Simulation summary

At the LDA+U level, titanium(IV) oxide [Pna21] (+2% uniaxial strain along [010], other dimensions held) shows a calculated energy band gap of 3.57 eV. In the lab, unstrained TiO2 (anatase, I41/amd) shows a band gap of 3.2 eV. According to r2SCAN+rVV10, a vertical germanium monohydride/SiH heterostructure of monolayers has an E_bind of 5.35 meV/Å^2, a separation between the two sheets of 1.964 Å and an interfacial dipole step ΔV of 0.025 eV. At the PET-OMat-S (machine-learned potential) level, ZrCo2Zn [Fm-3m] shows a G_VRH of 71.03 GPa, an E_Hill of 184.2 GPa, an elastic constant C11 of 224.0 GPa, an elastic constant C12 of 114.5 GPa, an elastic constant C44 of 84.52 GPa and a ν (Hill average) of 0.297. At the r²SCAN level, TiNbRu2 [P4/mmm] (+3.6% shear strain between [100] and [001]) shows an average DOS within approximately ±0.2 eV of the Fermi level of 0.947 states/eV per atom, a mean carrier speed at the Fermi energy of 3.336 10⁵ m/s, an elastic strain energy of 5.415 meV atom⁻¹ and a shearing stress of 3.125 GPa. At the r²SCAN level, CeIr3B2 [P6/mmm] shows an ω_p of 3.09 eV, a Fermi velocity v_F (rms) of 3.70 ×10⁵ m/s, an interconnect figure of merit ρλ of 21.0 ×10⁻¹⁶ Ω m², a lowest plasma frequency ω_p of 2.55 eV, a largest principal plasma frequency of 3.95 eV and a figure of merit ρλ along the optimal transport axis of 12.6 ×10⁻¹⁶ Ω m². According to r²SCAN, YTiNbO6 [P21/c] has a band-gap shift per unit pressure of -1.3 meV/GPa, a calculated volume deformation potential of the band gap a_V of 0.22 eV, a calculated volume deformation potential of the minimum direct band gap of 0.25 eV and a bulk modulus of 160 GPa. At the r2SCAN+rVV10 level, Tl2PbHfS4 [C2/c] shows an electric field gradient V_zz at Tl of 7.13 ×10²¹ V/m², an asymmetry parameter of the electric field gradient at Tl of 0.96, an electric field gradient V_zz at Pb of 4.82 ×10²¹ V/m², an asymmetry parameter of the electric field gradient at Pb of 0.34, an electric field gradient V_zz at Hf of 1.67 ×10²¹ V/m² and an asymmetry parameter of the electric field gradient at Hf of 0.23. According to MS-B86bl, a sheet of NbTe3 has a vacuum work function of 4.75 eV. According to r2SCAN+rVV10, Sc3Te2Se2 [C2/m] has a width of the photon-energy range with hyperbolic dispersion of 0.00 eV and an average imaginary part of the interband relative permittivity (800–2500 nm) of 3.1. At the r2SCAN+rVV10 level, ZrTeSe2 [P21/m] shows an interband part of Im ε(ω) at a photon energy of 3 eV of 11 and an interband part of Im ε(ω) at a photon energy of 5 eV of 9.5. At the r²SCAN level, Y2ScCuAl3Ge2 [Amm2] shows a calculated energy band gap of 0.00 eV. According to GGA-PBEsol, Na2InYI6 [R3] (on the lattice of Na2InBiI6) has a lowest zone-centre optic mode frequency (negative when imaginary) of 29.15 cm^-1. According to vdW-DF3-opt1, ordered LaY2Sn0.5Si0.5C [I4/mmm] (remark: doubtful: the cell and its end members may not have kept one structure) has a mixing energy relative to Y6SnSiC2 and La6SnSiC2 in the Fm-3m structure of 37.54 meV atom⁻¹. According to r2SCAN+U, the Cs2KMoF6(110) surface [Fm-3m] (top layer 2 F, then Cs2KMoF2) has a magnetic moment within the atomic spheres of the uppermost Mo atoms of 1.70 μ_B. At the r²SCAN level, CuAgGeS2Te [Cm] (+3% biaxial strain in the (010) plane) (remark: without LO-TO splitting) shows a highest-frequency Γ mode without LO–TO splitting of 356 cm^-1. At the r2SCAN with HSE06 band edges level, V on Zn's site in ZnGa4As4S [R3m] (in the growth that favours it most) shows a formation energy with the Fermi level at midgap of 1.22 eV. According to r²SCAN, Zr4NiN2 [Cmcm] has a volume-normalised absorption cross-section of a small spherical particle in water over 400–700 nm of 16 μm²/μm³ and a volume-normalised absorption cross-section of a small spherical particle in water over 700–1350 nm of 5.7 μm²/μm³. According to r²SCAN, digold sulfide [Cmcm] has a volume of 23.9 A^3/atom. In experiments on Au2S (Pn-3m), the volume is 21.09 Å³/atom (diffraction). At the r2SCAN+rVV10 level, cubic lanthanum monosulfide (100)/D88 pentatitanium trisilicide (10-10) shows a separation work of 2.38 J/m2, a shortest nearest-neighbor distance across the interface of 2.45 Å and a work function of the film minus that of the substrate of -1.61 eV. According to r²SCAN, LaYPt2B2N2 [P4mm] has a volumetric mass density of 10.03 g/cm3, an average nearest-neighbor distance of 1.887 Å, a unit-cell parameter a of 3.784 Å, a lattice constant c of 7.723 Å and an average distance from the Pt site to its 4 nearest neighbors of 2.292 Å. At the r²SCAN level, NbCoNiGa [F-43m] shows a ΔE_f of -0.31 eV per atom. According to HSEsol, Cr2SbTe6 [P-31m] has a max. atomic spin moment m_s of 3.121 μ_B. At the r2SCAN+rVV10 level, Rb3Mg2US6 [C2/m] shows an E above hull of 7 meV atom⁻¹, an E_coh per atom of 4.18 eV per atom, a volumetric mass density of 4.09 g/cm3 and an E_form (SOC) of -1.637 eV per atom. At the r2SCAN+rVV10 level, Sr2RhIrGe2 [Ibam] shows an electric field gradient V_zz at Sr of -4.39 ×10²¹ V/m², an asymmetry parameter of the electric field gradient at Sr of 0.01, an absolute value of eQV_zz/h at the strontium nucleus of 32.4 MHz, a frequency of the uppermost Sr NQR line of 5.40 MHz and an electric field gradient V_zz at Rh of -1.44 ×10²¹ V/m².